First-principles data

compound, symmetry, case, theory, remark, result, measured
Cs2Zn3S4, Ibam, -, r²SCAN+rVV10 shifted to the HSE06 gap, -, index of refraction along a at a wavelength of 589 nm 2.22; b-axis refractive index at 589 nm 2.22; refractive index for 589 nm light polarised parallel to the c-axis 2.16, -
Mg2Al2Te5, "P-3m1, No. 164", -, r²SCAN+rVV10, -, compression modulus 32 GPa, -
"MoSi2 on Si(001), with segregated As", -, -, r2SCAN, -, energy per unit interface area 1.64 J/m2, -
Co3Ge4, "C2/m, No. 12", "(010) facet, outermost layer Co3Ge4, subsurface Co3Ge4", r2SCAN, -, local moment on the cobalt atoms nearest the surface 1.45 μ_B, -
Zn2SnTe4, P-42m, electrons, r²SCAN with spin–orbit coupling, "The undoped crystal's own electrons and holes change the coefficient by 10 μV/K or more up to 10¹⁹ per cm³ at 300 K, up to 10¹⁹ at 600 K and up to 10²⁰ at 900 K, and the second set's often at heavier doping and lower temperature too. Those values hang on the gap, and on giving electrons and holes the same relaxation time. r2SCAN usually makes a gap too narrow. HSE06 gives these bands a gap of 0.19 eV", Seebeck coefficient at 300 K and a carrier concentration of 1e+18 cm⁻³ -94 uV/K; Seebeck coefficient at 300 K and a carrier concentration of 1e+19 cm⁻³ -146 uV/K; Seebeck coefficient at 300 K and a carrier concentration of 1e+20 cm⁻³ -52 uV/K, -
YNiAl2, "Cmcm, No. 63", -, r2SCAN, -, shear elastic modulus 64.2 GPa; modulus of elasticity 158 GPa; Poisson's ratio σ 0.23; density 4.72 g/cc; modulus of hydrostatic compression 95.5 GPa; universal elastic anisotropy index 0.43, -
La4VOSe6, P63mc, -, r2SCAN, -, average electron effective mass 4.50 m₀, -
HfZrRhCu, F-43m, -, r2SCAN, -, PDOS(E_F) of hafnium 5d orbitals per eV per atom of Hf 0.93; PDOS(E_F) of zirconium 4d orbitals per eV per atom of Zr 1.03; PDOS(E_F) of rhodium 4d orbitals per eV per atom of Rh 0.49; PDOS(E_F) of copper 3d orbitals per eV per atom of Cu 0.15, -
zirconium dialuminide (ZrAl2), "I41/amd, No. 141", -, PBEsol, -, ΔH_f -0.5 eV/atom, "ZrAl2 (C14 Laves, MgZn2 type (hP12), P63/mmc): formation enthalpy -168.9 kJ/mol (298 K, solution calorimetry in liquid Al)"
Ti3Zn2Ga, "P4/mmm, No. 123", -, r²SCAN+rVV10, the crystal is unstable, −ΔE_rxn for F2 uptake 10.87 eV per molecule, -
Cu2Au3, "Immm, No. 71", -, r2SCAN, -, minimum copper–gold bond distance d_min 2.67 angstrom, -
LaSn2, "Fd-3m, No. 227", -, r2SCAN, -, ΔH_f -0.5 eV/atom, -
HgBiAs, "Cmcm, No. 63", -, r²SCAN+rVV10, -, CIE L* 92; a* (CIELAB colour) 0.00; b* coordinate in CIELAB colour space 2; C* value in CIELAB color space 2, -
BaAg2, "P6/mmm, No. 191", -, LDA, -, N(E) within ~0.2 eV of E_F 0.407 states/eV per atom; average electron speed at the Fermi level 5.834 10⁵ m/s, -
indium niobate (InNbO4), "P2/c, No. 13", -, HSE06, -, cell volume per atom 12 Å³ per atom, volume 11.96 Å³/atom (diffraction)
NiTi4O4(PO4)4, "P21/c, No. 14", -, r²SCAN+U shifted to the HSE06 gap, -, b-axis refractive index at 589 nm 1.94; refractive index at 589 nm for light polarized nearly perpendicular to the ab plane 1.98; index of refraction at 589 nm along a principal axis tilted 6° from a 2.06, -
Cd2BeO3, "Cmc21, No. 36", -, r²SCAN with spin–orbit coupling, "The undoped crystal's own electrons and holes change the coefficient by 10 μV/K or more up to 10¹⁸ per cm³ at 900 K, and the second set's often at heavier doping and lower temperature too. Those values hang on the gap, and on giving electrons and holes the same relaxation time. r2SCAN usually makes a gap too narrow. HSE06 gives these bands a gap of 2.15 eV", intrinsic thermopower at 900 K with a scattering rate proportional to the density of states -632 uV/K, -
C18H28CuN6O10, "P-1, No. 2", -, r²SCAN+rVV10, -, cell volume per atom 9 Å³ per atom, -
antimony phosphate (SbPO4), "P21/m, No. 11", mobile electrons, r²SCAN with spin–orbit coupling, -, Seebeck coefficient at 900 K and a carrier concentration of 1e+18 cm⁻³ -809 uV/K; Seebeck coefficient at 900 K and a carrier concentration of 1e+19 cm⁻³ -610 uV/K; Seebeck coefficient at 900 K and a carrier concentration of 1e+20 cm⁻³ -412 uV/K; Seebeck coefficient at 900 K and a carrier concentration of 1e+21 cm⁻³ -217 uV/K, -
Na2LiAlI4, "I4/mmm, No. 139", -, HSE06, -, lowest zone-center optical phonon frequency (negative if imaginary) -96.53 cm⁻¹, -
rock-salt silver bromide, -, "(001) facet, 14.2 Å thick layer", PET-MAD-S 1.6 (machine-learned potential), -, surface energy per unit area 0.2 J/m2, -
Ba2TiNbS6, "R-3m, No. 166", -, r2SCAN, -, m_e* (DOS) 1.7 m₀; CB effective density of states at 300 K 5.6e+19 per cm³; splitting between the lowest and second-lowest conduction bands 0.00 eV; effective mass (holes) 1.5 m₀; DOS effective mass m*_DOS (holes) 4.4 m₀; effective density of states at the valence band edge at 300 K 2.3e+20 per cm³, -
Bi10Mo3O24, C2, "Nb on Mo's site, site 4c at 0.13 0.96 0.93", r²SCAN with HSE06 band edges, -, (−1/0) level relative to the valence band maximum 0.70 eV; (−1/0) level's depth below the conduction band minimum 3.12 eV, -
ScZr2InC, "P4/mmm, No. 123", -, r2SCAN, -, average Bader volume per Sc atom 11.6 Å3; average Bader volume per Zr atom 16.5 Å3; average Bader volume per In atom 34.0 Å3; average Bader volume per C atom 16.0 Å3, -
amorphous Si3N4, -, "Ge on Si's site, mean over sites", HSE06, this method failed its lab check in oxides; a learned potential made the glass; only 1 of 6 sites gave a value, effective Hubbard correlation energy U of the defect in the -1 charge state -0.87 eV, -
NiPtSn8, C222, -, LDA, doubtful: it includes the strain energy of another functional's geometry, ΔH_f -0.2 eV/atom, -
Ti2Rh2Zn3, C2/m, -, r2SCAN, -, λ at the reflectance dip 420 nm; reflectance at the dip minimum 45 %, -
Ho2Cr2O7, "I41/a, No. 88", -, r²SCAN+U, -, shear elastic modulus 102 GPa; modulus of elasticity 264 GPa, -
copper ultraphosphate (CuP4O11), "P-1, No. 2", -, r2SCAN, -, E above hull 0.0 meV per atom; energy of cohesion 5.08 eV/atom; density 3.06 g/cc, -
CaZn4Se4Te, Imm2, -, PBEsol, doubtful, direction-averaged optical dielectric constant 7.076; isotropically averaged refractive index n(λ → ∞) 2.660, -
Ba2ZnSb2, "Ibam, No. 72", substitutional K impurity at the Ba site, HSE06, -, (−1/0) level relative to the valence band maximum 0.02 eV; (−1/0) level's depth below the conduction band minimum 0.78 eV, -
Cd3Te2Se, "Cc, No. 9", -, HSE06 with spin–orbit coupling, -, ratio of electrical conductivity to relaxation time at 900 K without doping 0.0021 ×10¹⁸ per Ω m s, -